CuHF<sub>3</sub> (space group P2<sub>1</sub>/c, monoclinic); DFT (r2SCAN); hole mass (along b): 24 m_e; hole mass (at 3° from c): 27 m_e
Hf<sub>4</sub>N<sub>3</sub> (space group R-3m, rhombohedral); DFT (r2SCAN); density: 13.55 g/cm³; cohesive energy: 7.38 eV/atom; states at Fermi level: 0.291 per eV per atom
DyPtP (space group P-6m2, hexagonal), (10-10) face, terminated by Pt over Dy; DFT (r2SCAN); work function: 4.42 eV
C<sub>20</sub>H<sub>14</sub>MnS<sub>10</sub> (space group P-1, triclinic); PBEsol+DMFT; largest lasting moment of a d shell in the paramagnet: 4.056 μB; largest instantaneous moment of a d shell: 4.159 μB
Ga<sub>3</sub>Sn (space group I4/mmm, tetragonal); DFT (r2SCAN); plasma frequency: 11.04 eV; rms Fermi velocity: 15.5 ×10⁵ m/s; resistivity times mean free path: 6.56 ×10⁻¹⁶ Ω m²; lowest plasma frequency: 11.02 eV; highest plasma frequency: 11.09 eV; resistivity times mean free path along best axis: 6.50 ×10⁻¹⁶ Ω m²
InAlSe<sub>2</sub> (space group P-1, triclinic), (100) face, 4.9 Å thick; DFT-PBEsol; calculated smallest direct gap: 1.410 eV
Ag<sub>2</sub>GaBS<sub>4</sub> (space group I-4, tetragonal), holes; HSE06 + spin-orbit coupling; Seebeck coefficient at 300 K (doping 1e+18 per cm³): 604 μV/K; Seebeck coefficient at 300 K (doping 1e+19 per cm³): 407 μV/K; Seebeck coefficient at 300 K (doping 1e+20 per cm³): 223 μV/K; Seebeck coefficient at 300 K (doping 1e+21 per cm³): 102 μV/K
CsCdP3O9 (space group Pnma), at 300 K; DFT (r2SCAN); isochoric heat capacity: 1.68 MJ/(m³ K)
wurtzite GaN (space group P63mc), interstitial F next to interstitial F; hybrid DFT (HSE06) (remark: the host may rearrange around F_i–F_i(+1); F_i can rearrange into a lower defect); binding energy (positive if they attract) (Fermi level at mid-gap): 0.83 eV
C<sub>12</sub>H<sub>20</sub>Cl<sub>2</sub>N<sub>2</sub>O<sub>2</sub>Pd (space group P2<sub>1</sub>, monoclinic); hybrid DFT (HSE06); calculated band gap: 3.66 eV
MgNb<sub>2</sub>O<sub>6</sub>(010) on top of rhombohedral Al<sub>2</sub>O<sub>3</sub>(01-12); r2SCAN+rVV10 with HSE06 band edges; valence offset (film less substrate): -0.655 eV; conduction offset (film less substrate): -3.67 eV
hexagonal PuAl<sub>3</sub> (space group P6<sub>3</sub>/mmc, hexagonal); DFT (r2SCAN); mean Bader charge (Pu): 0.55 e; mean Bader charge (Al): -0.18 e
C<sub>8</sub>H<sub>12</sub>N<sub>2</sub>S<sub>4</sub> (space group P2<sub>1</sub>/c, monoclinic); r2SCAN+rVV10; electron mass (along b): 2.0 m_e; electron mass (at 6° from [10−1]): 3.1 m_e; electron mass (at 22° from the normal to the bc plane): 6.0 m_e
MoSi2-type Cr<sub>2</sub>Al, ε_[100] = +2%, uniaxial; HSE12 (remark: without LO-TO splitting); top optical phonon: 447 cm-1
Tl2Pb(SeO4)2 (space group R-3m); r2SCAN+rVV10 (remark: has imaginary modes; without LO-TO splitting); top optical phonon: 867 cm-1
ScPuO5 (space group C2/c); DFT (r2SCAN); energy of formation: -2.81 eV/atom
UY7Tl4Cl28 (space group P1), neutral Va_Cl, in the chlorine-rich limit; r2SCAN+rVV10; defect formation energy: 4.34 eV
Mg5Pd2Ga5 (space group C2/m); DFT (r2SCAN); absorption of a small sphere in water (400 to 700 nm): 12 μm²/μm³; absorption of a small sphere in water (700 to 1350 nm): 3.5 μm²/μm³
Si<sub>2</sub>N<sub>2</sub>O(010) with a NbIr(101) overlayer; r2SCAN+rVV10; shortest distance across: 2.01 Å; interface dipole: -0.81 eV
C49 ZrSi<sub>2</sub>; TPSS; volume: 16.5 Å³/atom; vs experimental value: volume = 16.79 Å³/atom (diffraction)
TaPt<sub>2</sub>Al<sub>5</sub> (space group I4/mmm, tetragonal), with the lattice vectors of TaNi<sub>2</sub>Al<sub>5</sub>; SCAN+rVV10; density of states within about 0.2 eV of the Fermi level: 0.380 states/eV per atom
MgO<sub>2</sub> (space group Pa-3, cubic), for T = 600 K; DFT (r2SCAN); cubic forces at classical thermal displacements percent of harmonic: 27; four phonon percent of heat carrying phonons scattering: 15; tunnelling percent of conductivity: 6
Sr<sub>2</sub>PdCu<sub>4</sub>Si<sub>3</sub> (space group P-4m2, tetragonal); DFT (r2SCAN); quadrupole coupling size (Pd): 93.7 MHz; highest NQR line (Pd): 28.1 MHz
Cu<sub>2</sub>AuSiS<sub>4</sub> (space group I-42m, tetragonal); DFT (r2SCAN); nearest neighbours (Si–S): 2.14 Å; nearest neighbours (Cu–S): 2.29 Å; nearest neighbours (Au–S): 2.48 Å
Li<sub>2</sub>Sr<sub>3</sub>Mg<sub>2</sub>Bi<sub>4</sub> (space group P-3m1, trigonal); r2SCAN+rVV10; distance to the next valence band: 0.00 eV
LiNiC<sub>2</sub>O<sub>6</sub> (space group R-3, rhombohedral); PET-OMat-S (machine-learned potential); volume: 9.6 Å³/atom
YScZn4 (space group P6/mmm); DFT (r2SCAN); plasma frequency: 4.65 eV; rms Fermi velocity: 5.65 ×10⁵ m/s; resistivity times mean free path: 13.6 ×10⁻¹⁶ Ω m²; lowest plasma frequency: 4.60 eV; highest plasma frequency: 4.67 eV; resistivity times mean free path along best axis: 12.3 ×10⁻¹⁶ Ω m²
Ge(NH<sub>2</sub>)<sub>2</sub>F<sub>2</sub> (space group C2/m, monoclinic); r2SCAN+D4; density: 3.26 g/cm³; energy above competing phases: -15 meV/atom
LaSbO (space group C2/m, monoclinic); DFT (r2SCAN); states at Fermi level with spin-orbit coupling: 0.018 per eV per atom
low-temperature triclinic IrTe<sub>2</sub>, (001) face, 8.5 Å thick; DFT (r2SCAN); work function: 4.99 eV; vs experimental value: IrTe2 (P-3m1): work function = 5.3 eV (single crystal, (001) face, 298 K, photoemission secondary-electron edge)
CsGa<sub>3</sub>(SeO<sub>3</sub>)<sub>2</sub>F<sub>6</sub> (space group P6<sub>3</sub>mc, hexagonal), for T = 600 K; DFT (r2SCAN); median speed (heat carriers along the best direction): 1.6 km/s; median lifetime (heat carriers along the best direction): 6.1 ps
Ti<sub>2</sub>In<sub>2</sub>C (space group R-3m, rhombohedral); DFT (r2SCAN); mean Bader basin volume (Ti): 10.3 Å³; mean Bader basin volume (In): 25.4 Å³; mean Bader basin volume (C): 14.1 Å³